{"formula": "Ba2BiInS5", "sg": "Cmc21", "xc": "r²SCAN and r²SCAN+rVV10", "remark": "signs depend on the cell's orientation", "r51 (ionic) [pm/V]": -4.39, "r33 (ionic) [pm/V]": -1.04, "r42 (ionic) [pm/V]": -0.34, "r23 (ionic) [pm/V]": -0.27, "r13 (ionic) [pm/V]": -0.26}
{"formula": "LiRhF5", "sg": "C2/c", "xc": "r²SCAN shifted to the HSE06 gap", "589 nm refractive index for polarization 14° off the c-axis": 1.80, "index of refraction for b-polarized light (589 nm)": 1.84, "RI at 589 nm (vibration direction 41° from a)": 1.87}
{"formula": "wurtzite AlN", "sg": "P63mc", "case": "Ga on Al's site next to Ga on Al's site", "xc": "HSE06", "total magnetization for charge state q = 0 [μB]": 0}
{"formula": "Bi23MoAs8Te23Se", "sg": "P1", "xc": "r²SCAN+rVV10", "remark": "the magnetic order is undecided", "net magnetization [μ_B/atom]": 0.1}
{"formula": "LaAuOS", "sg": "P21", "xc": "r2SCAN", "energy separation between the two highest valence bands [eV]": 0.00}
{"formula": "Ag2BiCuF8", "sg": "P-1", "xc": "r²SCAN+U", "μ_Ag [μB]": -0.32, "μ_Cu [μB]": 0.77}
{"formula": "PdGa4", "sg": "P-421c", "xc": "r2SCAN", "interband contribution to ε_2 at 3 eV": 16, "interband contribution to ε_2 at 5 eV": 6.0}
{"formula": "RhPd3", "sg": "Pmmn", "case": "in the RhNi3 lattice", "xc": "r2SCAN", "θ_D^el [K]": 434.1}
{"formula": "Zr9Mo4Rh", "sg": "P63/mmc", "xc": "r2SCAN", "interband contribution to ε_2 at 3 eV": 19, "interband contribution to ε_2 at 5 eV": 10}
{"formula": "FrCm(SeO4)2", "sg": "P-3", "xc": "r2SCAN", "ΔE to next VB (same spin) [eV]": 0.01}
{"formula": "NiAuTe4", "sg": "P2/m", "xc": "PBEsol+DMFT", "largest persistent d-electron local moment in the paramagnet [μB]": 0.156, "largest unscreened (instantaneous) d-shell local moment [μB]": 1.029}
{"formula": "Zr3Pt2NiGe3", "sg": "P3m1", "case": "+1% biaxial strain in the (11-20) plane", "xc": "HSE06", "remark": "doubtful", "electron effective mass m* [m_e]": 0.91}
{"formula": "In7AlAs8", "sg": "F-43m", "case": "Ni on the In site (NiIn), Wyckoff position 4a (0, 0, 0)", "xc": "r²SCAN+rVV10 with HSE06 band edges", "zero-phonon line for hole capture in charge state -1 [eV]": 0.38, "relaxation energy E_rel (hole capture, initial charge -1) [eV]": 0.11, "mean phonon energy of the q → q + 1 hole-capture transition with q = -1 [meV]": 17, "lower limit of the Huang-Rhys parameter for hole capture at q = -1": 6.4, "classical hole capture barrier (q = -1) [eV]": 0.18, "peak emission energy E_em for hole capture at charge -1 (if radiative) [eV]": 0.28}
{"formula": "WPtAu", "sg": "P4/nmm", "xc": "r2SCAN", "average Bader volume per W atom [Å3]": 14.6, "average Bader volume per Pt atom [Å3]": 16.8, "average Bader volume per Au atom [Å3]": 17.2}
{"formula": "Zr3NiRh2Ga3", "sg": "P-62m", "xc": "r2SCAN", "Zr 4d PDOS at E_F (states/eV/Zr atom)": 0.58, "Ni 3d PDOS at E_F (states/eV/Ni atom)": 0.41, "Rh 4d PDOS at E_F (states/eV/Rh atom)": 0.38, "Ga 4s PDOS at E_F (states/eV/Ga atom)": 0.020, "Ga 4p PDOS at E_F (states/eV/Ga atom)": 0.38}
{"formula": "LaAg2GeSi", "sg": "I4mm", "case": "(001) plane strained biaxially by +1.2%", "xc": "PBEsol", "wavenumber of the lowest-lying optical phonon at the Brillouin zone centre (negative if imaginary) [cm^-1]": 73.46}
{"formula": "Na2Pd(SeO4)2", "sg": "P-1", "case": "p-type transport", "xc": "HSE06+SOC", "remark": "The holes are so heavy that they may hop rather than move in bands, which the calculation assumes", "maximum power factor divided by relaxation time at 300 K [×10¹⁰ W/(m K² s)]": 3.7, "maximum power factor divided by relaxation time at 600 K [×10¹⁰ W/(m K² s)]": 2.3, "maximum power factor divided by relaxation time at 900 K [×10¹⁰ W/(m K² s)]": 1.9}
{"formula": "Zn2OS", "sg": "I-42d", "case": "Zn-on-S antisite defect (ZnS), defect formation energy minimized over growth conditions", "xc": "r²SCAN with HSE06 band edges", "formation energy (charge +2, Fermi level at VBM) [eV]": -1.26}
{"formula": "Pd12ZnSb3", "sg": "P4/mmm", "xc": "r2SCAN", "NN Pd–Sb separation [Å]": 2.73, "d_NN(Pd–Pd) [Å]": 2.75, "NN Pd–Zn separation [Å]": 2.75}
{"formula": "La2Sc2HfZrPt4", "sg": "C222", "xc": "HSEsol+SOC", "volume per atom [Å3/atom]": 22}
{"formula": "La8IrAs3Te4", "sg": "R-3m", "xc": "r²SCAN+rVV10", "La 5d orbital occupancy per atom": 2.0, "La 4f orbital occupancy per atom": 0.2, "centre of gravity of the occupied La 4f states with respect to the Fermi energy [eV]": -2.17, "Ir 5d orbital occupancy per atom": 8.0, "centre of gravity of the occupied Ir 5d states with respect to the Fermi energy [eV]": -2.58, "As 4s orbital occupancy per atom": 1.5}
{"formula": "melt-quenched amorphous Si0.54Al0.23La0.18B0.05Ox", "xc": "r²SCAN+rVV10", "remark": "a learned potential made the glass", "specific mass [g/cc]": 3.24}
{"formula": "Sn3Se2S2", "sg": "C2/m", "case": "n-type conduction", "xc": "HSE06+SOC", "S at carrier concentration 1e+18 cm⁻³ and T = 300 K [μV/K]": -420, "S at carrier concentration 1e+19 cm⁻³ and T = 300 K [μV/K]": -226, "S at carrier concentration 1e+20 cm⁻³ and T = 300 K [μV/K]": -69, "S at carrier concentration 1e+21 cm⁻³ and T = 300 K [μV/K]": -40}
{"formula": "amorphous Y71Si29 oxynitride with 5% N", "xc": "r²SCAN with HSE06's shift", "remark": "a learned potential made the glass", "theoretical optical gap E_opt from Tauc extrapolation [eV]": 5.047, "refractive index at a wavelength of 633 nm": 1.892}
{"formula": "P63/mmc La(0001) on P-3m1 CaMg2Bi2(0001)", "xc": "r²SCAN+rVV10", "d_min (film–substrate) [Å]": 3.20, "interfacial dipole [eV]": 0.189}
{"formula": "Nb5VO15", "sg": "Cc", "xc": "HSE06", "theoretical E_gap [eV]": 3.6}
{"formula": "CaAsP", "sg": "C2", "case": "at 600 kelvin", "xc": "r2SCAN", "median free path ℓ of the phonons that carry heat [nm]": 11, "median speed of heat-carrying phonons [km s⁻¹]": 2.8, "κ-weighted median phonon relaxation time [ps]": 3.6}
{"formula": "Pd3In", "sg": "Pm-3m", "xc": "WC", "volume per atom [Å3/atom]": 16}
{"formula": "LuGG garnet", "case": "interstitial H atom (H_i), defect formation energy minimized over growth conditions", "xc": "r²SCAN with HSE06 band edges", "defect formation energy at mid-gap [eV]": 0.70}
{"formula": "SrPt3Sn2", "sg": "P6/mmm", "xc": "r2SCAN", "hyperbolic window width [eV]": 0.00, "mean imaginary dielectric constant ε₂ due to interband transitions at wavelengths of 800 to 2500 nm": 28}
{"formula": "Rb2Bi(ClO4)5", "sg": "P-1", "xc": "r²SCAN shifted to the HSE06 gap+SOC", "direct-transition absorption onset at α = 1 × 10⁴ cm⁻¹ [eV]": 4.91, "theoretical onset–gap separation (E_onset − E_gap) [eV]": 0.01, "direct-transition absorption onset at α = 10 × 10⁴ cm⁻¹ [eV]": 5.14, "α at 589 nm (direct transitions only) [per μm]": 0.00, "ideal solar conversion efficiency of a 0.5 micron thick PV cell without phonon-assisted absorption [%]": 0.0}
{"formula": "NaCl-type sodium bromide", "xc": "r2SCAN", "volume per atom [Å3/atom]": 26, "measured": "volume = 26.64 Å³/atom (diffraction)"}